Simulation summary

HSE predicts that FeBa2TeO6 (C2/m) has a computed direct gap Eg^dir of 2.53 eV and a computed band gap with SOC of 2.46 eV.
r²SCAN+rVV10 gives Fddd RuAl2(101) on P42/nmc ZrO2(001) an interface separation energy of 1.43 J/m², a minimum atom–atom distance between film and substrate of 1.81 Å and an interfacial dipole shift of 0.36 eV.
r²SCAN predicts that the Rh 3d core level of Rh2Sn (Pnma) (reference: rhodium, in space group 225) has a binding energy relative to the Fermi level of 306.52 eV, a ΔBE of -0.68 eV, an initial-state component of the XPS chemical shift of -0.82 eV and a screening contribution to the core-level shift of 0.14 eV.
r²SCAN gives SrPtZn4 (P-6m2) an unscreened Drude plasma energy of 5.63 eV, a smallest principal value of unscreened ħω_p of 4.75 eV, a first (lowest) plasmon energy of 11.38 eV, a plasmonic figure of merit −ε′/ε″ at 633 nm of 0.87, a solar energy absorption of an opaque layer of 29 % and a VLT (10 nm film) of 35 %.
r²SCAN+rVV10 shifted to the HSE06 gap predicts that CsPbBF4Br2 (P-4m2) has a refractive index extrapolated to infinite wavelength of 1.80, a high-frequency dielectric constant ε∞ of 3.23, an index of refraction n for 589 nm light of 1.86, a long-wavelength refractive-index anisotropy of 0.219, an optical anisotropy Δn (589 nm) of 0.274 and an Abbe number (νd) of 17.
vdW-DF2 gives the (0 1 0) surface of cobalt arsenic sulfide (Pmn21) (thickness t = 4.5 Å) a computed bandgap energy of 0.00 eV. In experiments on bulk CoAsS (cobaltite, Pca21), the band gap is 0.5 eV.
PET-OMat-S (machine-learned potential) gives CrRh2S4 (Fd-3m) a mean atomic volume of 17.9 Å³ per atom.
r²SCAN predicts that SnIr2Mg8 (Immm) has an ε2 at 0.5 eV excluding the intraband (Drude) term of 91, an ε2 at 0.75 eV excluding the intraband (Drude) term of 61, an ε2 at 1 eV excluding the intraband (Drude) term of 41, an ε2 at 1.25 eV excluding the intraband (Drude) term of 29, an ε2 at 1.5 eV excluding the intraband (Drude) term of 23 and an ε2 at 2 eV excluding the intraband (Drude) term of 16.
r²SCAN gives Au2Cu2Pd3 (C2/m) an ε2 at 0.5 eV excluding the intraband (Drude) term of 55, an ε2 at 0.75 eV excluding the intraband (Drude) term of 46, an ε2 at 1 eV excluding the intraband (Drude) term of 38, an ε2 at 1.25 eV excluding the intraband (Drude) term of 29, an ε2 at 1.5 eV excluding the intraband (Drude) term of 24 and an ε2 at 2 eV excluding the intraband (Drude) term of 16.
r²SCAN with HSE06 band edges predicts that substitutional Sb on the Ge site in BaGeTeO6 (P-6c2) (in the growth regime where the defect forms most readily) (remark: further charges may be stable) has an E_f(q = +1, EF = E_VBM) of -2.73 eV and an E_f(q = -1, EF = E_VBM) of 6.15 eV.
r²SCAN predicts that Nb3Ta2O12 (Pbcn) has an EFG tensor eigenvalue Vzz for Ta of 3.86 ×10²¹ V/m², a quadrupole asymmetry parameter for tantalum of 0.32, a magnitude of the Ta quadrupole coupling constant of 296 MHz and a highest ν_NQR(Ta) of 62.7 MHz.
phonons alone in r²SCAN, at 300 K gives V2AlC MAX phase (P63/mmc) (spin-orbit: if heavy) a resistivity due to electron-phonon scattering at room temperature of 18.59 micro-ohm cm and a conduction-electron mean free path at room temperature calculated with r2SCAN plus any correction for spin-orbit interaction of 7.0 nm. Experiment gives V2AlC (P63/mmc) a resistivity of 26 μΩ cm (295 K).
r²SCAN with HSE06 band edges predicts that a vacant As site in BaZn2As2O8 (P21/c) (4e (0.06, 0.09, 0.74)) has an ε(3+/2+) − Ev of 0.04 eV, an Ec − ε(3+/2+) of 5.15 eV, an ε(2+/+) − Ev of 1.76 eV, an Ec − ε(2+/+) of 3.44 eV, an ε(+/0) − Ev of 2.43 eV and an Ec − ε(+/0) of 2.76 eV.
r²SCAN gives strontianite (strontium carbonate) (Pnma) (evaluated at temperature T = 300 K) a lattice heat conductivity of 3.5 W/mK, a lattice thermal conductivity without isotope scattering of 3.5 W/mK, a κ_lat (grain size 100 nm) of 2.8 W/mK, a thermal diffusivity due to phonons of 1.7 mm²/s and a heat capacity at constant volume (Cv) of 2.09 MJ/(m³ K). As measured, it has a thermal conductivity of 1.34 W/(m K) (polycrystal, 99% dense, 304 K, steady state).
r²SCAN + SOC gives HfLiCsF6 (P-31c) a VB spin splitting of 0.00 meV, a spin-splitting parameter α of the valence band of 0.00 eV Å, a conduction-band spin splitting of 0.00 meV and a conduction-band spin-splitting coefficient α of 0.00 eV Å.
r²SCAN gives LaWBO6 (P21) an electron m* (∥ b) of 1.2 m₀ and an electron m* (∥ a) of 2.9 m₀.
GGA-PBEsol predicts that Rh3RuMo2Si2 (I4mm) has a mean atomic volume of 13.3 Å³ per atom.
HSE06 + SOC gives holes in MgAl2O4 (Cmcm) a Seebeck coefficient α for a doping density of 1e+18/cm³ at 600 K of 784 μV K⁻¹, a Seebeck coefficient α for a doping density of 1e+19/cm³ at 600 K of 586 μV K⁻¹, a Seebeck coefficient α for a doping density of 1e+20/cm³ at 600 K of 389 μV K⁻¹ and a Seebeck coefficient α for a doping density of 1e+21/cm³ at 600 K of 202 μV K⁻¹.
BEEF-vdW gives As9Se4S2 (P-1) (remark: doubtful: it includes the strain energy of another functional's geometry) a formation enthalpy of -0.01 eV/atom.
r²SCAN-L predicts that antimony telluride iodide (C2/m) has a computed bandgap energy of 1.03 eV. In the lab, SbTeI (phase not stated) shows an optical gap of 1.28 eV (in the basal plane, E perpendicular to c).
r²SCAN gives LaSrON (R3m) (remark: signs depend on the cell's orientation) a piezoelectric charge coefficient d15 of -44.0 pC/N, a piezoelectric charge coefficient d22 of 13.6 pC/N, a piezoelectric charge coefficient d31 of -1.0 pC/N and a piezoelectric charge coefficient d33 of -2.0 pC/N.
MS0 predicts that Na3TeO3F3 (R3) has a mean atomic volume of 13.3 Å³ per atom.
WC gives ZnFeSr2O6 (Fm-3m) (pressure: 6 GPa) a density of states within about 0.2 eV of the Fermi energy of 0.423 states/eV per atom, a spin polarisation in the vicinity of the Fermi level of -82.20 % and a largest single-site spin moment (m_max) of 2.324 μ_B.
GGA-PBEsol predicts that Mn5WSc4 (P4/mmm) (magnetic ordering: ferromagnetic) has a computed bandgap energy of 0.00 eV.
r²SCAN gives ZnAu2Ba (Pnma) a ρλ along the worst axis of 29.2 ×10⁻¹⁶ Ω m².
r²SCAN gives Li3BrCl2 (Fdd2) a Br 4p PDOS per atom integrated over occupied states of 5.7, a centroid of the occupied Br 4p PDOS (E_VBM = 0) of -0.63 eV, a Cl 3p PDOS per atom integrated over occupied states of 5.8 and a centroid of the occupied Cl 3p PDOS (E_VBM = 0) of -1.44 eV.
r²SCAN+SOC predicts that the (100) surface of BaAgSF (P4/nmm) (16.8 Å film) has a surface ionization potential (IP) of 4.08 eV.
r²SCAN+rVV10 predicts that C18H36N8O8S2 (P-1) has a mean Bader charge on carbon atoms of 0.67 e, a mean Bader charge on hydrogen atoms of 0.25 e, a mean Bader charge on oxygen atoms of -1.27 e, a mean Bader charge on nitrogen atoms of -1.34 e and a mean Bader charge on sulfur atoms of -0.04 e.
r²SCAN with HSE06 band edges gives substitutional Tl on the Pb site in PbAs2O6 (P-31m) an ε(+/0) − Ev of 1.01 eV, an Ec − ε(+/0) of 2.85 eV, an ε(0/-) − Ev of 1.44 eV and an Ec − ε(0/-) of 2.42 eV.
r²SCAN+rVV10 predicts that Am(SO4)2·4H2O (Fddd) has an average Bader volume of Am of 15.0 Å^3, an average Bader volume of H of 1.6 Å^3, an average Bader volume of S of 3.5 Å^3 and an average Bader volume of O of 15.5 Å^3.
r²SCAN predicts that Ta2CaRb2O7 (I4/mmm) has a Rb 4p PDOS per atom integrated over occupied states of 6.0, a centroid of the occupied Rb 4p PDOS (E_VBM = 0) of -9.39 eV, a Ta 5d PDOS per atom integrated over occupied states of 2.4, a centroid of the occupied Ta 5d PDOS (E_VBM = 0) of -3.74 eV, an O 2p PDOS per atom integrated over occupied states of 5.0 and a centroid of the occupied O 2p PDOS (E_VBM = 0) of -2.24 eV.
r²SCAN+rVV10 with HSE06 band edges predicts that As on Cu's site in CuAsO4 (C2/m) (remark: further charges may be stable) has a FWHM at room temperature of the luminescence from hole capture by a centre of charge +1 of 0.48 eV.